Calculated properties

When BaPdSe2O6 in C2/c, no. 15 is calculated with r2SCAN shifted to the HSE06 gap, the n∞ is 1.88, the high-frequency dielectric constant is 3.53, the real part of the complex refractive index at 589 nm is 1.92, the long-wavelength birefringence is 0.210, the Δn at 589 nm is 0.236 and the Vd is 29. We ran r2SCAN+rVV10 shifted to the HSE06 gap on TeSe2 in R-3m, no. 166 and found that its n∞ is 4.25, its high-frequency dielectric constant is 18.1, its real part of the complex refractive index at 589 nm is 5.11, its long-wavelength birefringence is 0.644, its Δn at 589 nm is 1.014 and its absorption threshold for vertical transitions at α = 1 μm⁻¹ is 1.08 eV. When the copper oxide Cu2O3 in Fdd2, no. 43 is calculated with r2SCAN shifted to the HSE06 gap, the n∞ is 3.28, the high-frequency dielectric constant is 10.8, the real part of the complex refractive index at 589 nm is 4.08, the long-wavelength birefringence is 0.419, the Δn at 589 nm is 0.495 and the absorption threshold for vertical transitions at α = 1 μm⁻¹ is 1.56 eV. When TlCeMo2O8 in P-3m1 is calculated with r2SCAN+U shifted to the HSE06 gap, the n∞ is 1.83, the high-frequency dielectric constant is 3.34, the real part of the complex refractive index at 589 nm is 1.86, the long-wavelength birefringence is 0.045, the Δn at 589 nm is 0.046 and the Vd is 33. When WTlAsO6 in Ima2, no. 46 is calculated with r2SCAN shifted to the HSE06 gap, the n∞ is 2.18, the high-frequency dielectric constant is 4.74, the real part of the complex refractive index at 589 nm is 2.26, the long-wavelength birefringence is 0.031, the Δn at 589 nm is 0.047 and the Vd is 21. When SrCa2MoO6 in P21/c is calculated with r2SCAN shifted to the HSE06 gap, the n∞ is 2.10, the high-frequency dielectric constant is 4.41, the real part of the complex refractive index at 589 nm is 2.18, the long-wavelength birefringence is 0.043, the Δn at 589 nm is 0.051 and the Vd is 18. We ran r2SCAN+rVV10 shifted to the HSE06 gap on tetragonal AuCsI3 perovskite and found that its n∞ is 3.39, its high-frequency dielectric constant is 11.5, its long-wavelength birefringence is 1.479, its Δn at 589 nm is 1.468 and its absorption threshold for vertical transitions at α = 1 μm⁻¹ is 0.80 eV. When the sodium cobalt iron fluoride NaCoFeF6 in P-31c, no. 163 is calculated with r2SCAN+U shifted to the HSE06 gap, the n∞ is 1.50, the high-frequency dielectric constant is 2.24, the real part of the complex refractive index at 589 nm is 1.52, the long-wavelength birefringence is 0.049, the Δn at 589 nm is 0.055 and the Vd is 33. When LaBO3 in Cmcm, no. 63 is calculated with r2SCAN shifted to the HSE06 gap, the n∞ is 1.81, the high-frequency dielectric constant is 3.29, the real part of the complex refractive index at 589 nm is 1.83, the long-wavelength birefringence is 0.006, the Δn at 589 nm is 0.006 and the Vd is 57. As measured, LaBO3 (Pnma) has a refractive index of 1.856 (at 589 nm, middle principal value). We ran r2SCAN shifted to the HSE06 gap + spin-orbit coupling on the tungsten sulfide WS2 in P-6m2, no. 187 and found that its n∞ is 3.13, its high-frequency dielectric constant is 9.81, its real part of the complex refractive index at 589 nm is 3.75, its long-wavelength birefringence is 0.745, its Δn at 589 nm is 1.422 and its absorption threshold for vertical transitions at α = 1 μm⁻¹ is 2.03 eV. Experimentally, WS2 (3R, R3m) has an electronic permittivity of 6.8 (along c, 77 K, derived from reflectance at 0.83 um, liquid-nitrogen temperature). Experimentally, WS2 (P63/mmc) has a refractive index of 3.75 (at 1550 nm, in the basal plane, spectroscopic ellipsometry) and a size of the birefringence of 1.31 (roughly, optically negative, for light of 1,550 nm, by spectroscopic ellipsometry, on exfoliated multilayer flakes). We ran r2SCAN shifted to the HSE06 gap on HgZnS2 in P-4m2 and found that its n∞ is 2.55, its high-frequency dielectric constant is 6.51, its real part of the complex refractive index at 589 nm is 2.78, its long-wavelength birefringence is 0.040, its Δn at 589 nm is 0.182 and its absorption threshold for vertical transitions at α = 1 μm⁻¹ is 1.57 eV. We ran r2SCAN shifted to the HSE06 gap on the strontium calcium iron hydride SrCa2FeH8 in P-3m1, no. 164 and found that its n∞ is 1.90, its high-frequency dielectric constant is 3.60, its real part of the complex refractive index at 589 nm is 1.94, its long-wavelength birefringence is 0.036, its Δn at 589 nm is 0.040 and its Vd is 28. We ran r2SCAN shifted to the HSE06 gap on ZnAs2 in I4122 and found that its n∞ is 3.70, its high-frequency dielectric constant is 13.7, its real part of the complex refractive index at 589 nm is 4.68, its long-wavelength birefringence is 0.011, its Δn at 589 nm is 0.002 and its absorption threshold for vertical transitions at α = 1 μm⁻¹ is 1.61 eV. When MgInAlS4 in I-4 is calculated with r2SCAN shifted to the HSE06 gap, the n∞ is 2.13, the high-frequency dielectric constant is 4.56, the real part of the complex refractive index at 589 nm is 2.22, the long-wavelength birefringence is 0.001, the Δn at 589 nm is 0.007 and the Vd is 19. We ran r2SCAN+rVV10 shifted to the HSE06 gap on CuC4N10H10Br2 in P-1, no. 2 and found that its n∞ is 1.77, its high-frequency dielectric constant is 3.13, its real part of the complex refractive index at 589 nm is 1.81, its long-wavelength birefringence is 0.204, its Δn at 589 nm is 0.223 and its Vd is 26. We ran r2SCAN+rVV10 shifted to the HSE06 gap on C7H8MnN4O3 in P-1, no. 2 and found that its n∞ is 1.86, its high-frequency dielectric constant is 3.48, its real part of the complex refractive index at 589 nm is 1.93, its long-wavelength birefringence is 0.523, its Δn at 589 nm is 0.607 and its Vd is 15. We ran r2SCAN+U shifted to the HSE06 gap on the calcium manganese fluoride CaMnF6 in R-3, no. 148 and found that its n∞ is 1.55, its high-frequency dielectric constant is 2.41, its real part of the complex refractive index at 589 nm is 1.57, its long-wavelength birefringence is 0.008, its Δn at 589 nm is 0.009 and its Vd is 40. When the manganese gold iodide MnAu2I4 in I-42m, no. 121 is calculated with r2SCAN+U+rVV10 shifted to the HSE06 gap, the n∞ is 2.35, the high-frequency dielectric constant is 5.50, the real part of the complex refractive index at 589 nm is 2.58, the long-wavelength birefringence is 0.039, the Δn at 589 nm is 0.101 and the absorption threshold for vertical transitions at α = 1 μm⁻¹ is 2.23 eV. We ran r2SCAN shifted to the HSE06 gap on the calcium chromium hydride CaCrH5 in Pnma, no. 62 and found that its n∞ is 2.39, its high-frequency dielectric constant is 5.69, its real part of the complex refractive index at 589 nm is 2.75, its long-wavelength birefringence is 0.028, its Δn at 589 nm is 0.248 and its absorption threshold for vertical transitions at α = 1 μm⁻¹ is 1.69 eV. We ran r2SCAN+rVV10 shifted to the HSE06 gap on FrGeAt3 in R3m and found that its n∞ is 2.90, its high-frequency dielectric constant is 8.44, its real part of the complex refractive index at 589 nm is 3.36, its long-wavelength birefringence is 0.040, its Δn at 589 nm is 0.632 and its absorption threshold for vertical transitions at α = 1 μm⁻¹ is 0.90 eV. We ran r2SCAN shifted to the HSE06 gap on the sodium scandium neptunium sulfide Na3ScNp2S6 in C2/m, no. 12 and found that its n∞ is 2.53, its high-frequency dielectric constant is 6.42, its real part of the complex refractive index at 589 nm is 2.70, its long-wavelength birefringence is 0.512, its Δn at 589 nm is 0.584 and its absorption threshold for vertical transitions at α = 1 μm⁻¹ is 1.66 eV. When alpha-Sm2S3 in Pnma, no. 62 is calculated with r2SCAN shifted to the HSE06 gap, the n∞ is 2.65, the high-frequency dielectric constant is 7.02, the real part of the complex refractive index at 589 nm is 2.88, the long-wavelength birefringence is 0.035, the Δn at 589 nm is 0.042 and the absorption threshold for vertical transitions at α = 1 μm⁻¹ is 2.06 eV. When CaGaIO6 in P-31c is calculated with r2SCAN shifted to the HSE06 gap, the n∞ is 1.81, the high-frequency dielectric constant is 3.27, the real part of the complex refractive index at 589 nm is 1.83, the long-wavelength birefringence is 0.046, the Δn at 589 nm is 0.049 and the Vd is 48. We ran r2SCAN shifted to the HSE06 gap on the rubidium plutonium oxide Rb6PuO6 in R-3, no. 148 and found that its n∞ is 1.78, its high-frequency dielectric constant is 3.17, its real part of the complex refractive index at 589 nm is 1.83, its long-wavelength birefringence is 0.017, its Δn at 589 nm is 0.026 and its absorption threshold for vertical transitions at α = 1 μm⁻¹ is 2.72 eV.